DFT results

crystal & space group & experiment & method & remark & elastic constant C11 [GPa] & elastic constant C12 [GPa] & elastic constant C13 [GPa] & elastic constant C33 [GPa] & elastic constant C44 [GPa] & elastic constant C66 [GPa] \\
\hline
Cr3Si & Pm-3n & C11 416 GPa, C12 98.7 GPa, C44 129 GPa & HSE06 & in the listed cell's axes, as a mean over any domains of the calculated R-3c structure & 175 & 57.5 & 57.5 & 175 & 82.6 & 82.6 \\
antiferroelectric KCN & - & - & r2SCANh & in the model cell's axes, which needn't be the real crystal's & 27.8 & 3.9 & 20.1 & 39.9 & 3.1 & 4.6 \\